DFT results

DFT (PBEsol) run on BaYNO (Pca2₁) (remark: doubtful) finished: directionally averaged hole effective mass (harmonic mean) = 1.210 m_0
HSE06+SOC run on lutetium aluminum oxide (Lu₃AlO₆) (R3̄), n-type carriers finished: thermopower at room temperature for a doping level of 1e+18 cm⁻³ = -374 μV/K, thermopower at room temperature for a doping level of 1e+19 cm⁻³ = -186 μV/K, thermopower at room temperature for a doping level of 1e+20 cm⁻³ = -57 μV/K
r2SCAN meta-GGA run on ZrCoGa₂ intermetallic (I4mm), (110)-oriented surface finished: surface energy per unit area = 1.7 J/m^2
r2SCAN meta-GGA run on HfTaCr₄ intermetallic (F4̄3m) finished: electric field gradient Vzz at Hf = 0.00 ×10²¹ V/m², electric field gradient Vzz at Ta = 0.00 ×10²¹ V/m², electric field gradient Vzz at Cr = -1.24 ×10²¹ V/m², η of the EFG at Cr = 0.00, absolute value of the nuclear quadrupole coupling constant of chromium = 4.50 MHz, highest Cr NQR frequency = 2.25 MHz
r²SCAN+U+rVV10 run on CsMnBr₂Cl (P4/mmm) finished: splitting between the top valence band and the next same-spin band = 0.02 eV
r2SCAN meta-GGA run on VNi₄Zn intermetallic (C2/m) finished: N_3d(EF) of V in states/(eV·V atom) = 1.25, N_3d(EF) of Ni in states/(eV·Ni atom) = 0.72, N_3d(EF) of Zn in states/(eV·Zn atom) = 0.021
r2SCAN meta-GGA run on Ta3FeRu2 (Cmmm) finished: maximum ρλ over the transport axes = 23.7 ×10⁻¹⁶ Ω m², charge-current spin polarization Pj = 12 %
DFT (PBEsol) run on Sr2Au3Bi (P21/m) finished: volumetric mass density = 10.57 g/cm3, energy above the convex hull of competing phases = 30 meV/atom, total DOS at the Fermi energy = 0.48 per eV per atom
LAK run on Fe3Al2Si4 (Cmcm) finished: lattice parameter a = 3.647 Å, length of lattice vector b = 12.310 Å, unit-cell parameter c = 10.080 Å; vs measured: a = 3.669, b = 12.385, c = 10.147 Å (293 K, diffraction, on the paper's own axes)
r²SCAN's bands fitted to HSE06's (with spin-orbit coupling) run on lead copper oxide (PbCu₂O₂) (C2/c), temperature: 900, bands: hse06, carriers: holes, doping: 19 finished: Eg of the adopted band structure in HSE06 with spin-orbit interaction = 1.72 eV
r²SCAN+SOC run on rubidium mercury iodide (RbHg₂I) (Cmcm) finished: SOC-corrected r2SCAN band gap = 1.33 eV
RPA run on γ-CuTi-type ZrAg, on the r2SCAN structure (remark: from hcp Zr) finished: formation energy = -0.1 eV per atom
PBEsol+SOC run on rhombohedral LaFeO₃ finished: net magnetic moment μ = 0.7 Bohr magnetons per atom; vs measured: LaFeO3 (orthorhombic perovskite, Pnma): saturation moment per atom 0.0088 μB (single crystal, in a saturating field, weak ferromagnetic moment of canted antiferromagnet, bulk)
r2SCAN meta-GGA run on AgB3O5 (Pna21), at 600 K finished: intragranular κ_lat along the a axis (grain size 100 nm) = 1.9 W/mK, single-grain lattice thermal conductivity κl (b axis, 100 nm grain) = 1.8 W/mK, intragrain lattice thermal conductivity along c for a grain size of 100 nm = 1.9 W/mK
r2SCAN meta-GGA run on YRh₂Au intermetallic (P4/mmm) finished: real permittivity ε′ at 633 nm = 3.1, absorptive part ε2 of the complex permittivity for 633 nm light = 18
r²SCAN+rVV10 run on C₁₁H₁₇NO₂ (P2₁) finished: elastic stiffness constant C44 = 7.3 GPa, elastic stiffness constant C55 = 8.9 GPa, elastic stiffness constant C66 = 5.2 GPa, elastic stiffness constant C15 = 0.8 GPa, elastic stiffness constant C25 = -2.2 GPa, elastic stiffness constant C35 = 1.1 GPa
PET-OMat-S (machine-learned potential) run on rubidium sodium lithium iodide (Rb₃NaLiI₅) (Imm2) finished: formation energy = -1.5 eV per atom
PET-MAD-S 1.6+D3(BJ) (machine-learned potential) run on Cr₂S₃Se (P3m1), at 8 GPa finished: V/N = 15 Å3/atom
r2SCAN meta-GGA run on magnesium rhodium antimonide (Mg₂Rh₃Sb₂) (R3m) finished: average Bader volume of Mg = 5.6 Å³, average Bader volume of Rh = 21.1 Å³, average Bader volume of Sb = 23.4 Å³
HSE06 hybrid DFT run on TaWAl10 (P312) finished: lowest Γ-point phonon frequency excluding acoustic modes (imaginary reported as negative) = 117.1 cm-1
HSE06 hybrid DFT run on barium calcium tungsten oxide (Ba₂CaWO₆) (I4/m), (101)-oriented surface, terminated by half a plane of Ca over BaO, from the bulk band edges finished: valence band maximum below the vacuum level = 4.1 eV
r²SCAN+SOC run on Sr2YTaO6 (I4/m), holes finished: peak thermoelectric power factor per relaxation time at room temperature = 42 ×10¹⁰ W/(m K² s), peak thermoelectric power factor per relaxation time at 600 K = 51 ×10¹⁰ W/(m K² s), peak thermoelectric power factor per relaxation time at 900 K = 57 ×10¹⁰ W/(m K² s)
HSE06 hybrid DFT run on TaAg₂ intermetallic (Cmcm) finished: density of electronic states g(E) within roughly 0.4 eV on either side of the Fermi level = 0.428 states/eV per atom, Hill-averaged shear modulus GH = 43.48 GPa, E_VRH = 118.3 GPa, Γ-point frequency of the computational cell's topmost phonon branch = 178.3 cm-1, ν (Hill average) = 0.361, isotropic aggregate VP = 3.974 km s⁻¹
MACE-MPA-0 (machine-learned potential) run on NbV₂SiC₄ (P3m1) (remark: without LO-TO splitting) finished: highest phonon wavenumber at q = 0 (without LO–TO splitting) = 655 cm-1
HSE06 hybrid DFT run on InAl₃P₂SbAs (Amm2) finished: Γ-point frequency of the computational cell's topmost phonon branch = 392.8 cm-1, mixing enthalpy with respect to Amm2 InAl₃P₂As₂ and Amm2 InAl₃P₂Sb₂ = 31.77 meV/atom
HSE12 run on TiO (P-62m), +4.5% biaxial strain in the (0001) plane, other dimensions held finished: density of electronic states g(E) within roughly 0.2 eV on either side of the Fermi level = 0.071 states/eV per atom, ΔE vs. the undeformed cell = 68.58 meV/atom, average in-plane normal stress (+ tensile, − compressive) = 22.07 GPa
r2SCAN meta-GGA run on silver molybdenum oxide (Ag₄Mo₂O₉) (P1̄) finished: average partial charge on silver by Bader partitioning = 0.89 e, average partial charge on molybdenum by Bader partitioning = 2.76 e, average partial charge on oxygen by Bader partitioning = -1.01 e
HSE06 hybrid DFT run on arsenopyrite-type RhP₂ finished: computed Eg (direct) = 1.16 eV, bandgap calculated with spin–orbit coupling (SOC) = 0.86 eV; vs measured: optical gap 1.0 eV (powder, 298 K, approximate, diffuse reflectance)
HISS+SOC run on RuGeSi (P4/nmm) finished: computed band gap Eg = 0.0 eV
r²SCANh run on TiPoO₄ (P2/c) finished: computed band gap Eg = 3.3 eV
r2SCAN meta-GGA run on hafnium cobalt nickel silicide (HfCoNiSi₂) (I4̄m2) finished: bulk modulus K = 188 GPa
r2SCAN meta-GGA run on BaZr₄NbRu₂Bi (P4/nmm) finished: formation energy = -0.5 eV per atom